Calculations on LuPd [P2_1/m, no. 11] with HSE yield a volume of 21.3 Å³ per atom. Measurements on LuPd (Pm-3m) find a volume of 20.04 Å³/atom (diffraction).
Calculations on ZrSnSeS3 [Pmn2_1, no. 31] with r2SCAN+rVV10 shifted to the HSE06 gap yield an index of refraction along a at a wavelength of 589 nm of 3.62, a real part of the refractive index for E ∥ b at 589 nm of 3.51 and a refractive index along the c axis at 589 nm of 2.85.
Calculations on electrons in Cd2ZnSe2S [Cmc21] with HSE06 + spin-orbit coupling yield a Seebeck coefficient S at T = 300 K and doping concentration 1e+18 cm⁻³ of -246 uV/K, a Seebeck coefficient S at T = 300 K and doping concentration 1e+19 cm⁻³ of -89 uV/K and a Seebeck coefficient S at T = 300 K and doping concentration 1e+20 cm⁻³ of -23 uV/K.
Calculations on C3H11N6O3PS2 [P-1, no. 2] with r2SCAN+rVV10 yield an energy above the hull (EAH) of 54 meV per atom, a crystal binding energy relative to isolated atoms of 4.26 eV/atom and a ρ_calc of 1.73 g cm⁻³.
With r2SCAN+rVV10, we obtain for a-Hf0.45Zr0.23Si0.18Al0.14OxNy (N/(N+O) = 0.23) (remark: a learned potential made the glass) a volumetric mass density of 6.818 g cm⁻³, an elastic modulus (E) of 147.163 GPa, a mean cation coordination number of 5.599, a mean bond length of 2.044 Å and a formation energy of -2.997 eV/atom.
Calculations on CuAg8 [I4/mmm, no. 139] with r²SCAN yield a ⟨q_Bader⟩(Cu) of 0.12 e and a ⟨q_Bader⟩(Ag) of -0.02 e.
With r²SCAN, we obtain for CaAu2Bi [Amm2, no. 38] a ρ × λ (worst axis) of 16.6 ×10⁻¹⁶ Ω m².
Calculations on SmPdTl [P-62m] with r²SCAN yield a L* of 77, a color coordinate a* of 3, a b* of 3 and a colour coordinate C* (CIELAB) of 5.
Calculations on a neutral vacant gallium site (Va_Ga) in ordered Ga0.75Al0.25Sb [P-43m, no. 215] (in the gallium-rich limit) with r2SCAN+rVV10 yield an energy of formation of 2.38 eV.
Calculations on holes in Li2In2SiS6 [Cc] with r2SCAN + spin-orbit coupling yield a maximum PF/τ at 300 K of 10 ×10¹⁰ W/(m K² s).
With GGA-PBEsol, we obtain for a (11-20) surface slab of Mn3N (t ≈ 8 Å, outermost Mn atoms replaced with Fe) a net spin moment of 0.51 μB/atom.
With r²SCAN, we obtain for ordered ScSb0.75P0.25 [Cmmm, no. 65] a ratio of absorption cross-section to particle volume for a small sphere suspended in water at wavelengths of 400 to 700 nm of 12 μm²/μm³ and a ratio of absorption cross-section to particle volume for a small sphere suspended in water at wavelengths of 700 to 1350 nm of 5.1 μm²/μm³.
With r2SCAN shifted to the HSE06 gap, we obtain for (NH4)2NaRh(NO2)6 [Fm-3, no. 202] a long-wavelength refractive index of 1.82, an ε_inf of 3.30, a real refractive index (589 nm) of 1.87, a νd of 22, a direct absorption edge (α = 1 μm⁻¹) of 4.56 eV and a theoretical absorption onset energy minus bandgap of 0.08 eV. In the lab, (NH4)2NaRh(NO2)6 (Fm-3) shows a refractive index of 1.68.
With r²SCAN, we obtain for alpha-BeSO4 a root-mean-square displacement of Be along one axis at 298 K of 0.089 Å, a root-mean-square displacement of S along one axis at 298 K of 0.076 Å and a root-mean-square displacement of O along one axis at 298 K of 0.100 Å.
With r2SCAN+rVV10, we obtain for NbMoS4 [R3m, no. 160] ((2+2) SL) a formation energy from the elements of -1.16 eV/atom.
Calculations on the random-alloy phase of GdNixFe1−xO3 (x = 0.75) [Pnma, no. 62] with r2SCAN+U yield a volume of 11.1 Å³ per atom.